cinnabar (mercuric sulfide), Hg vacancy defect by HSE06 hybrid DFT -> E(2+/0) - E_VBM 0.96 eV, E_CBM - E(2+/0) 1.34 eV, E(0/2-) - E_VBM 1.05 eV, E_CBM - E(0/2-) 1.25 eV
ScPtAl intermetallic [No. 62], (001)-oriented surface, t_film = 15.0 Å by HSE12s+SOC -> WF 3.57 eV
La3Y2In3 intermetallic [No. 71] by r2SCAN meta-GGA -> La 5d electron count per atom (filled states) 2.2, La 5d-band center vs. EF (occupied states) -1.49 eV, La 4f electron count per atom (filled states) 0.1, La 4f-band center vs. EF (occupied states) -0.87 eV, Y 4d electron count per atom (filled states) 2.0, Y 4d-band center vs. EF (occupied states) -0.94 eV
yttrium palladium bromide (Y6PdBr10) [No. 2] by HSE06 with spin–orbit coupling -> undoped thermopower S at 600 K with relaxation time inversely proportional to the DOS -397 μV K⁻¹, undoped thermopower S at 900 K with relaxation time inversely proportional to the DOS -305 μV K⁻¹
LaPt2ZnGa intermetallic [No. 119] by r2SCAN meta-GGA -> bulk elastic modulus 121 GPa
YScTe2 [P-3m1] by G₀W₀@r2SCAN -> G0W0 quasiparticle lifetime of electrons 2 eV above the Fermi level 2.0 fs, inelastic mean free path (IMFP) of 2 eV electrons from G₀W₀ 0.6 nm, inelastic mean free path (IMFP) of 5 eV electrons from G₀W₀ 0.5 nm
KBaLaBr6 [P-31c] by r2SCAN+rVV10 -> K 3p electron count per atom (filled states) 6.0, normalized first moment of the occupied K 3p projected density of states about the VBM -11.48 eV, Ba 5p electron count per atom (filled states) 6.0, normalized first moment of the occupied Ba 5p projected density of states about the VBM -11.11 eV, La 5d electron count per atom (filled states) 1.6, La 4f electron count per atom (filled states) 0.2
Ni2RhIn3 intermetallic [No. 65], double counting: fixed, bands: r2scan, kelvin: 600 by r2SCAN+DMFT at 600 K with a fixed double counting -> percentage of magnetic-ion-derived states at the poorer edge of the DMFT gap Eg, reported as 0 if Eg is zero or set by a wide band 0.00 %
Sc2NbRu5B2 [P4/mbm] by r2SCAN meta-GGA -> avg. Im ε_inter for λ from 800 to 2500 nm 33
erbium aluminum silicide (Er2AlSi2) [No. 71] by r2SCAN meta-GGA -> C11 186 GPa, C12 61.3 GPa, C13 58.0 GPa, C22 139 GPa, C23 64.5 GPa, C33 194 GPa
C14H18BrNO4S [No. 4] by r2SCAN+rVV10 -> average QTAIM atomic volume of C 9.2 Å3, average QTAIM atomic volume of H 6.6 Å3, average QTAIM atomic volume of O 17.1 Å3, average QTAIM atomic volume of N 10.9 Å3, average QTAIM atomic volume of S 5.6 Å3, average QTAIM atomic volume of Br 36.0 Å3
calcium manganese fluoride (CaMnF6) [No. 148], (01-12)-oriented surface, terminated by F over 2 F, from the bulk band edges by HSE06 hybrid DFT -> valence band maximum below the vacuum level 11.08 eV
tetragonal CdGeAs2 (101) covered by tetragonal ZnSnAs2 (101), coincidence cell 2 by r2SCAN+rVV10 (remark: not checked against measurements) -> valence-band offset (ZnSnAs2 minus CdGeAs2) 0.05 eV, conduction-band offset (ZnSnAs2 minus CdGeAs2) 0.21 eV
Al2AsO8P [No. 65], lattice parameters set to Al2PSbO8 values by M06-SX -> calculated minimum direct band gap 3.535 eV
1T-niobium diselenide [No. 164], +1.8% shear, axes [11-20] and [0001] by HSE06+D3(BJ) (remark: without LO-TO splitting) -> ω_max(Γ) 335 1/cm
CaAg3Ga2 intermetallic [No. 191], neutral Ga vacancy defect, relative to the pure elements, supercell of 36 atoms by GGA-PBEsol -> energy of formation 0.93 eV
Zr5B2Te [I4/mcm] by r2SCAN meta-GGA -> Vzz(B) 0.68 ×10²¹ V/m², EFG asymmetry parameter η at the B site 0.23, magnitude of e²qQ/h at the B site 0.671 MHz, highest-frequency B NQR line 0.338 MHz, Vzz(Te) 10.6 ×10²¹ V/m², EFG asymmetry parameter η at the Te site 0.00
SrCuSeF [P4/nmm], La on Sr's site, in the growth that favours it most by r2SCAN with HSE06 band edges (remark: further charges may be stable) -> formation energy (EF = Eg/2) 0.94 eV
Ni2PdPt [P4/mmm] by r2SCAN meta-GGA -> net magnetization 0.62 Bohr magnetons per atom
TaRhIrPt intermetallic [No. 47] by r2SCAN meta-GGA -> average QTAIM atomic volume of Ta 11.7 Å3, average QTAIM atomic volume of Rh 14.5 Å3, average QTAIM atomic volume of Ir 16.8 Å3, average QTAIM atomic volume of Pt 16.7 Å3
CaCu5-type Co5Y by r2SCAN meta-GGA -> net magnetization 1.32 Bohr magnetons per atom [experimental value: saturation moment per atom 1.388 μB]
InSbO4 [Cmmm] by r2SCAN meta-GGA -> C44 64.9 GPa, C55 113 GPa, C66 31.9 GPa
Sr2SnO4 (strontium orthostannate) [No. 64], O vacancy defect, 8f (0, 0.16, 0.05), growth conditions giving the lowest defect formation energy by r2SCAN with HSE06 band edges (remark: further charges may be stable) -> formation energy (EF = Eg/2) 0.30 eV
silver nickel fluoride (Ag6NiF8) [No. 148] by r2SCAN+U and HSE06 -> strongest IR peak position 221 1/cm, intensity of the strongest IR band 657 km/mol, total infrared absorption intensity 2715 km/mol, maximum polar LO phonon wavenumber 425 1/cm
ordered IrGa0.2Al0.8 [No. 123] by DFT-LDA -> DOS near EF (about ±0.2 eV) 0.361 states/eV per atom
strontium gallium bismuth phosphide (Sr2GaBiP) [No. 11] by r2SCAN+rVV10 -> ħω_p 2.26 eV, vF,rms 3.81 ×10⁵ m/s, ρ0 × λ 39.2 ×10⁻¹⁶ Ω m², lowest Drude plasma frequency 0.70 eV, maximum plasma frequency 3.45 eV, product of resistivity and electron mean free path along the most favourable axis 17.4 ×10⁻¹⁶ Ω m²
Sc4O3N [Pm-3m] by r2SCAN meta-GGA (remark: metallic, and in good metals electrons carry most of the heat) -> carrier thermal conductivity at 300 K according to the Wiedemann–Franz law 44 W/(m K), ratio of bulk to shear moduli (K/G) 1.45, longitudinal sound velocity vL 9.19 km s⁻¹, vt 5.51 km s⁻¹, Debye sound velocity vD 6.09 km s⁻¹, Debye temperature θD 815 K, κph,min 2.3 W/(m K)
Cs2Ag2MnCl6 [C2/m] by r2SCAN+U+rVV10 -> average spin moment per Mn atom including induced moments 5 μB
palmierite-type Sr3V2O8 (01-15)/palmierite-type Ba3V2O8 (01-15) junction, coincidence cell 2 by r2SCAN+rVV10 -> separation work 1.64 J m-2, shortest interatomic distance across the interface 2.47 Å, dipole-induced potential shift at the interface 0.0128 eV
LiAlB4 [P6/mmm] by r2SCAN, from the Fermi surface -> ⟨ωp⟩ 6.62 eV
manganese scandium aluminum sulfide (MnScAlS4) [No. 74] by r2SCAN meta-GGA -> electron DOS effective mass 0.54 m₀, conduction-band effective DOS at 300 K 9.8e+18 cm⁻³, energy difference from the first conduction band to the next with the same spin 0.40 eV, hole effective mass mh* 0.88 m₀, m*_DOS,h 1.4 m₀, valence band effective density of states Nv at 300 K 4.4e+19 cm⁻³
lanthanum cobalt tin oxide (La2CoSnO6) [No. 12] by r2SCAN+U -> La 5d electron count per atom (filled states) 1.2, normalized first moment of the occupied La 5d projected density of states about the VBM -3.21 eV, La 4f electron count per atom (filled states) 0.2, normalized first moment of the occupied La 4f projected density of states about the VBM -2.42 eV, Co 3d electron count per atom (filled states) 7.2, normalized first moment of the occupied Co 3d projected density of states about the VBM -2.50 eV